DFT results

HSEsol predicts that Pb2V2O5(SeO3)2 (P-1) has a calculated smallest valence-to-conduction band separation at the same k-point of 3.77 eV.

HSE06 gives CsCuMn2Cl8 (P-3) a calculated smallest valence-to-conduction band separation at the same k-point of 0.93 eV.

r2SCAN predicts that Cs2Zn4V4O15 (C2/c) has a calculated smallest valence-to-conduction band separation at the same k-point of 3.60 eV.

HSE06 gives Cs2TiIBr5 (I4mm) a calculated smallest valence-to-conduction band separation at the same k-point of 2.21 eV, a calculated E_gap with SO coupling of 1.90 eV and a calculated smallest direct gap including spin–orbit coupling (SOC) of 1.96 eV.

r²SCAN+rVV10 predicts that Ca3Th2PuAs6 (C2/m) has a calculated smallest valence-to-conduction band separation at the same k-point of 0.44 eV and a calculated E_gap with SO coupling of 0.21 eV.

r2SCAN gives NbSbO5 (C2/c) a calculated smallest valence-to-conduction band separation at the same k-point of 3.08 eV.

HSE06 gives Li2UBr6 (C2/m) a calculated smallest valence-to-conduction band separation at the same k-point of 2.99 eV.

HSE06 gives CoPt3O6 (Cmmm) a calculated smallest valence-to-conduction band separation at the same k-point of 1.34 eV.

r2SCAN predicts that GdZnSbO (P4/nmm) has a calculated smallest valence-to-conduction band separation at the same k-point of 0.63 eV and a calculated E_gap with SO coupling of 0.41 eV.

HSE06 predicts that NbSe2IBr (P-1) has a calculated smallest valence-to-conduction band separation at the same k-point of 1.82 eV, a calculated E_gap with SO coupling of 1.77 eV and a calculated smallest direct gap including spin–orbit coupling (SOC) of 1.80 eV.

r²SCAN+rVV10 gives K2SrGeCl6 (R3) a calculated smallest valence-to-conduction band separation at the same k-point of 4.30 eV.

HSE06 predicts that CaMn2PN (Cmcm) has a calculated smallest valence-to-conduction band separation at the same k-point of 1.36 eV.

HSE06 gives KCrV2O7 (P2/c) a calculated smallest valence-to-conduction band separation at the same k-point of 3.38 eV, a density of 3.79 g/cm³ and a decomposition energy (negative if stable) of 28 meV per atom.

HSE06 predicts that Na2HgCdF8 (P-1) has a calculated smallest valence-to-conduction band separation at the same k-point of 0.54 eV.

HSE06 predicts that CaSnB2S6 (R-3) has a calculated smallest valence-to-conduction band separation at the same k-point of 2.09 eV, a calculated E_gap with SO coupling of 1.84 eV and a calculated smallest direct gap including spin–orbit coupling (SOC) of 2.08 eV.

HSE06 gives Na2TiO2F (C2/m) a calculated smallest valence-to-conduction band separation at the same k-point of 2.49 eV.

HSE06 predicts that Sr2MgZn2Sn2(PO4)4 (P1) has a calculated smallest valence-to-conduction band separation at the same k-point of 2.76 eV, a calculated E_gap with SO coupling of 2.57 eV and a calculated smallest direct gap including spin–orbit coupling (SOC) of 2.74 eV.

HSE06 predicts that 1T-VS2 (P-3m1) has a calculated smallest valence-to-conduction band separation at the same k-point of 0.83 eV.

HSE06 predicts that α-AgGaO2 (R-3m) has a calculated smallest valence-to-conduction band separation at the same k-point of 3.42 eV and a calculated E_gap with SO coupling of 2.01 eV. In the lab, it shows a band gap of 2.5 eV (3-layer polytype, powder, diffuse reflectance). In the lab, AgGaO2 (β, cristobalite structure, Pna21) shows a band gap of 2.18 eV.

r²SCAN+rVV10 gives AgBi2SbS5 (Cmc21) a calculated smallest valence-to-conduction band separation at the same k-point of 0.78 eV and a calculated E_gap with SO coupling of 0.46 eV.

HSE06 predicts that Rb2C2O4 (Pbam) has a calculated smallest valence-to-conduction band separation at the same k-point of 4.69 eV and a calculated E_gap with SO coupling of 4.69 eV.

HSE06 predicts that Bi2NiGeO6 (R3) has a calculated smallest valence-to-conduction band separation at the same k-point of 4.22 eV and a calculated E_gap with SO coupling of 3.73 eV.

HSE06 gives LiTlHg2S4 (I-42m) a calculated smallest valence-to-conduction band separation at the same k-point of 1.33 eV, a calculated E_gap with SO coupling of 1.32 eV and a calculated smallest direct gap including spin–orbit coupling (SOC) of 1.32 eV.

HSE06 predicts that C8H24N7Ta (C2/m) has a calculated smallest valence-to-conduction band separation at the same k-point of 3.09 eV, a calculated E_gap with SO coupling of 3.07 eV and a calculated smallest direct gap including spin–orbit coupling (SOC) of 3.08 eV.